Simulation summary

With BLYP, we obtain for ordered Ti₂Mo₀.₅W₀.₅P₂ [P4/m, No. 83] an average volume per atom of 15.0 Å³/atom.
Calculations on Sc$_{2}$CoGe$_{6}$ [No. 12] with DFT-r2SCAN yield an average volume per atom of 17.4 Å³/atom.
Calculations on spinel cobalt(II) chromite [No. 227] with DFT-r2SCAN yield an average volume per atom of 10.3 Å³/atom. Experiment gives it a volume of 10.34 Å³/atom (diffraction).
With DFT-r2SCAN, we obtain for Zr$_{6}$NiRu$_{5}$ [No. 71] an average volume per atom of 17.2 Å³/atom.
With DFT-r2SCAN, we obtain for Cs$_{2}$NpB$_{2}$O$_{7}$ [No. 15] an average volume per atom of 17.3 Å³/atom.
Calculations on Bi2O2Te [I4/mmm] with DFT-r2SCAN yield an average volume per atom of 20.3 Å³/atom.
Calculations on CsUBS$_{4}$ [No. 11] with DFT-r2SCAN yield an average volume per atom of 24.6 Å³/atom.
Calculations on Sc$_{7}$Ta$_{2}$N$_{11}$ [No. 123] with r2SCAN+rVV10 yield an average volume per atom of 11.3 Å³/atom.
With rSCAN, we obtain for Al4P2AsSb [Amm2] an average volume per atom of 23.1 Å³/atom.
With r2SCAN+rVV10, we obtain for CsRb$_{3}$Cu$_{2}$As$_{2}$ [No. 6] an average volume per atom of 31.1 Å³/atom.
With r2SCAN+rVV10, we obtain for EuInCl3 [Cmcm] an average volume per atom of 29.5 Å³/atom.
Calculations on NpAmO$_{5}$ [No. 15] with DFT-r2SCAN yield an average volume per atom of 15.5 Å³/atom.
Calculations on NS3F [Pc] with PET-MAD-S 1.6+D3(BJ) (machine-learned potential) yield an average volume per atom of 20.3 Å³/atom.
With DFT-PBEsol, we obtain for YTi$_{2}$N$_{3}$ [No. 139] ((001)-plane biaxial strain: -1%) an average volume per atom of 10.8 Å³/atom.
Calculations on cubic cadmium monosulfide [No. 216] (+1.6% [111] uniaxial strain) with DFT (LDA) yield an average volume per atom of 24.2 Å³/atom. Experimentally, unstrained CdS (F-43m) has a volume of 24.81 Å³/atom (diffraction).
Calculations on RbKCdH$_{4}$ [No. 63] with DFT-r2SCAN yield an average volume per atom of 20.4 Å³/atom.